Task: estimate the DFT-r2SCAN result for ScNi₃ (P6₃/mmc).
Answer: ε1 at 633 nm -4.4 and imaginary permittivity ε″ at 633 nm 31

Task: estimate the DFT-PBEsol result for Ga₂CrTeO₈ (Cmmm) (remark: doubtful: the cell isn't fully relaxed).
Answer: magnetic moment 0.14 μB per atom

Task: estimate the r2SCAN+rVV10 result for AgCuZnSnTe₄ (I4̄).
Answer: dNN(Cu–Te) 2.55 Å, dNN(Zn–Te) 2.66 Å, dNN(Ag–Te) 2.75 Å and dNN(Sn–Te) 2.80 Å

Q: What does HSE06+SOC give for holes in TiGeO4 (Cmmm)?
A: The thermopower S with 1e+18 carriers/cm³ at 300 K is 559 μV K⁻¹, the thermopower S with 1e+19 carriers/cm³ at 300 K is 362 μV K⁻¹, the thermopower S with 1e+20 carriers/cm³ at 300 K is 176 μV K⁻¹ and the thermopower S with 1e+21 carriers/cm³ at 300 K is 51 μV K⁻¹.

Task: estimate the N12 result for MgMn₃AuSn (R3m) (remark: not the ground state; doubtful: the cell and its end members may not have kept one structure).
Answer: mixing enthalpy with respect to F4̄3m MgMn₄Sn and F4̄3m MgAu₄Sn 115.8 meV atom⁻¹

Q: What does HSE06+D3(BJ) give for Ti₃S₃Se₂Te (R3) (lattice fixed to that of Hf₃S₃Se₂Te)?
A: The computed lowest direct bandgap is 0.727 eV.

Task: estimate the DFT-r2SCAN result for Pd5AgAu6 (Cmmm).
Answer: g(EF) 0.35 per eV per atom

Task: estimate the r2SCAN with HSE06's shift result for amorphous silicon aluminum oxynitride (Si₀.₈₄Al₀.₁₆O₁.₄₂N₀.₃₃₃) (remark: a learned potential made the glass).
Answer: computed Tauc band gap 5.95 eV and n at 633 nm 1.597

Task: estimate the r2SCAN+rVV10 result for Sr₁₀Bi₃Sb₃ (P6̄2m).
Answer: g(EF) 0.045 per eV per atom

Task: estimate the DFT-PBEsol result for Nb3Sb (Pm-3n) (at 4 GPa).
Answer: isotropic aggregate VP 5.950 km s⁻¹, transverse sound velocity vt of the polycrystalline aggregate 3.203 km s⁻¹ and θD from elastic constants 409.6 K
Experiment gives Nb3Sb (Pm-3n) at ambient pressure a Debye temperature of 345 K (by calorimetry).

Task: estimate the r2SCAN+rVV10 with HSE06 band edges result for I-42d CuGaSe2(110) on I-42d MgSiAs2(110) (remark: this method missed its lab check).
Answer: valence band lineup (CuGaSe₂ measured from MgSiAs₂) 0.13 eV and conduction band lineup (CuGaSe₂ measured from MgSiAs₂) -0.27 eV

Task: estimate the r2SCAN with HSE06 band edges result for nitrogen replacing oxygen (N_O) in RbSmO₂ (R3̄m) (at the defect's most favorable μ limit).
Answer: E_form at the VBM (q = +2) 0.15 eV, E_form at the VBM (q = +1) 0.83 eV, E_form at the VBM (q = 0) 2.29 eV and E_form at the VBM (q = -1) 4.67 eV

Task: estimate the DFT-r2SCAN result for LaRhGeF (P4/nmm).
Answer: electric field gradient Vzz at La -2.43 ×10²¹ V/m², quadrupole asymmetry parameter for lanthanum 0.00, abs(CQ) for La 12.1 MHz, frequency of the uppermost La NQR line 2.60 MHz, electric field gradient Vzz at Rh -0.01 ×10²¹ V/m² and electric field gradient Vzz at Ge -1.32 ×10²¹ V/m²

Task: estimate the DFT-r2SCAN result for Rh7SnBi2Te2 (C2/m).
Answer: bare Drude plasma energy 3.84 eV, minimum unscreened ħω_p over polarizations 1.44 eV, position of the lowest plasmon resonance 15.49 eV, quasi-static Q_LSPR (−ε1/ε2) at 633 nm 0.25, solar-weighted absorptance of an optically thick sample 37 % and light transmittance τv of a 10 nm layer 19 %

Task: estimate the DFT-r2SCAN result for LaZnAsO (R3̄m).
Answer: root-mean-square displacement of lanthanum along the c axis at 298 K 0.072 Å, rms thermal displacement of La atoms normal to the c axis at 298 K 0.072 Å, root-mean-square displacement of zinc along the c axis at 298 K 0.103 Å, rms thermal displacement of Zn atoms normal to the c axis at 298 K 0.098 Å, root-mean-square displacement of arsenic along the c axis at 298 K 0.079 Å and rms thermal displacement of As atoms normal to the c axis at 298 K 0.084 Å

Task: estimate the PBEsol+SOC result for full-Heusler Co₂FeSi.
Answer: magnetic moment 1.30 μB per atom
In the lab, Co2FeSi (Fm-3m) shows a saturation moment per atom of 1.48 μB (1.8 K, SQUID magnetometry).